DFT results

Task: estimate the DFT (PBEsol) result for CuAu-type IrNb (remark: without LO-TO splitting).
Answer: highest optical phonon frequency at Γ 209 1/cm

Q: What does PET-OMAD-S (machine-learned potential) give for B3 MgSe?
A: The isotropic Poisson ratio (VRH) is 0.385, the longitudinal sound speed in the polycrystalline material is 4.242 km/s, the isotropic aggregate V_S is 1.838 km/s and the θ_D^el is 208.2 K.

As measured, AlLiB14 (Imma) has a density of 2.46 g/cm³ (MgAlB14 type, directly measured density; slightly off-stoichiometric).
Task: estimate the r2SCAN meta-GGA result for AlLiB14 [Imma].
Answer: ρ_calc 2.51 g cm⁻³, formation energy ΔE_cp relative to the most competing phases -85 meV atom⁻¹ and cohesive energy 5.93 eV/atom

Task: estimate the r2SCAN meta-GGA result for SnCdSr [P-62m].
Answer: ΔH_f -0.60 eV/atom

Task: estimate the r2SCAN+rVV10 result for In2TlCl3 [Cmcm].
Answer: total magnetic moment per atom 0.00 μB per atom

Task: estimate the PBE0@PBE result for antifluorite Na2Se [Fm-3m].
Answer: theoretical band-gap energy 3.62 eV

Q: What does DFT (PBEsol) give for a free-standing 2D crystal of Bi3Sb3SeS2Te6 (+0.8% in-plane biaxial strain)?
A: The ΔE vs. the undeformed cell is 0.776 meV atom⁻¹ and the mean in-plane 2D stress (positive = tensile) is 0.621 N/m.

Q: What does PBEsol, quasi-harmonic to first order give for ZnNd [Pm-3m]?
A: The mean linear thermal expansivity at 300 K calculated with the PBEsol functional is 13.3 10⁻⁶/K, the average linear thermal expansion coefficient from 300 to 1000 K calculated with PBEsol is 13.8 10⁻⁶/K and the PBEsol Grüneisen parameter γ at 300 K is 1.32.

Q: What does r2SCAN+rVV10 give for SnIBr [Pnma]?
A: The ρ_calc is 5.27 g cm⁻³, the formation energy ΔE_cp relative to the most competing phases is -12 meV atom⁻¹ and the cohesive energy is 2.82 eV/atom.

Task: estimate the VASP (PBEsol) result for InAs grown in a hydrogen ambient (10^−1 bar, 750 °C, anion share 0.75) with Zn at a doping level of 10^16.1 cm⁻³ and given a post-growth anneal at 400 °C (remark: in holes, at the solubility limit).
Answer: log10 of the doping limit in cm⁻³ 20.52

Task: estimate the PET-OMAD-S (machine-learned potential) result for TaW2 [I4/mmm].
Answer: isotropic shear modulus μ (Hill approximation) 94.72 GPa, Hill-averaged Young's modulus 252.4 GPa, isotropic Poisson ratio (VRH) 0.332, longitudinal sound speed in the polycrystalline material 4.497 km/s, isotropic aggregate V_S 2.254 km/s and θ_D^el 296.9 K

Q: What does r2SCAN meta-GGA give for InNa2 [I4/mcm]?
A: The V/N is 31.7 A^3/atom.

Task: estimate the r2SCAN meta-GGA result for VTa2N3 [P-6m2].
Answer: DOS within ~0.2 eV of E_F 0.052 states/eV per atom

Q: What does HSE06 hybrid DFT give for CIPS (InCuP2S6)?
A: The theoretical smallest direct gap is 2.65 eV.

Q: What does DFT-LDA give for Ti3NbN4 [Cmmm]?
A: The DOS within ~0.4 eV of E_F is 0.441 states/eV per atom.

Q: What does DFT (PBEsol) give for Cs2AgSbCl6 double perovskite [Fm-3m]?
A: The zero-frequency electronic refractive index (directional average) is 2.201 and the extraordinary minus ordinary refractive index is 0.000.

Measurements on unstrained Ir (fcc, Fm-3m) find a resistivity of 4.7 μΩ cm (298 K).
Q: What does DFT (PBEsol) give for fcc Ir [Fm-3m] (biaxially strained by -1.5% in the (001) plane)?
A: The electrical resistivity at 300 K is 4.0 μΩ-cm.

Q: What does DFT (PBEsol) give for OsK2Br6 [Fm-3m] (under uniaxial strain of -1% in the [001] direction)?
A: The theoretical band-gap energy is 0.00 eV.

Task: estimate the r2SCAN meta-GGA result for Tl5MgLi2Na2 [P4/mbm].
Answer: V/N 24.8 A^3/atom

Task: estimate the optB86b-vdW result for Rb3Cl2 [R-3m].
Answer: theoretical band gap of the free-standing monolayer 0.00 eV

Q: What does DFT (PBEsol) give for ZnTi3B4 [P-6m2]?
A: The ρ(300 K) for 8 nm × 8 nm wire is 29.8 μΩ-cm and the ρ_ph(300 K) × density is 127.9 μΩ cm g/cm³.

Task: estimate the r2SCAN meta-GGA result for IrVSb [F-43m].
Answer: V/N 18.8 A^3/atom

Q: What does r2SCAN+rVV10 give for CuKTe [P6_3/mmc]?
A: The ρ_calc is 4.56 g cm⁻³ and the cohesive energy is 3.21 eV/atom.

Task: estimate the r2SCAN+rVV10 result for InCl [Cmcm].
Answer: largest principal effective mass of holes 1.79 m₀, splitting between the top two valence bands at the VBM 2.13 eV, minimum energy separation to the next conduction band for states near the CBM 1.11 eV, minimum splitting between the top two valence bands near the VBM 1.95 eV and avg. intralayer hole eff. mass 0.26 m₀

Task: estimate the SCAN result for the (100) face of Al2Ga2InP5 [Imm2] (7.8 Å thick film).
Answer: surface ionization energy 5.57 eV

Q: What does r2SCAN meta-GGA give for BePtIrTc [P4mm]?
A: The TD-DFT optical penetration depth δ_p at λ = 30.4 nm is 14.6 nm, the TD-DFT optical penetration depth δ_p at λ = 58.4 nm is 4.5 nm, the reflectance at a wavelength of 30.4 nm from time-dependent density functional theory is 1.11 % and the reflectance at a wavelength of 58.4 nm from time-dependent density functional theory is 29.9 %.

Task: estimate the DFT (PBE) result for the (001) face of delta-HfN (13.5 Å thick film) (remark: doubtful: it includes the strain energy of another functional's geometry).
Answer: surface energy per unit area 1.34 J m⁻²

Q: What does DFT (PBE) give for SnBiAu2 [P-6m2]?
A: The lowest optical phonon frequency at Γ (imaginary shown as negative) is 53.83 1/cm.

Task: estimate the VASP (PBEsol) result for GaAs with 40% GaP, doped with 10^18.7 cm⁻³ Be and 10^18 cm⁻³ N, grown at 850 °C with anion share 0.7.
Answer: log₁₀ of the free-hole density n_h in cm⁻³ 18.70 and dopant chemical potential relative to saturation 0.626 eV

Q: What does DFT-LDA give for ordered Mg0.5Zn0.5Se [P3m1] (biaxially strained by +2% in the (0001) plane)?
A: The electron effective mass m* is 0.11 m₀.

As measured, CuCl (F-43m) has a highest zone-centre phonon of 166 cm⁻¹ (4.2 K, inelastic neutron scattering).
Task: estimate the r2SCAN meta-GGA result for gamma-CuCl (remark: without LO-TO splitting).
Answer: highest optical phonon frequency at Γ 156 1/cm

Measurements on Mg2Si (Fm-3m) find a smallest direct gap of 2.17 eV.
Q: What does RPBE give for beta-Mg2Si?
A: The theoretical lowest direct band-gap energy E_dir is 1.815 eV.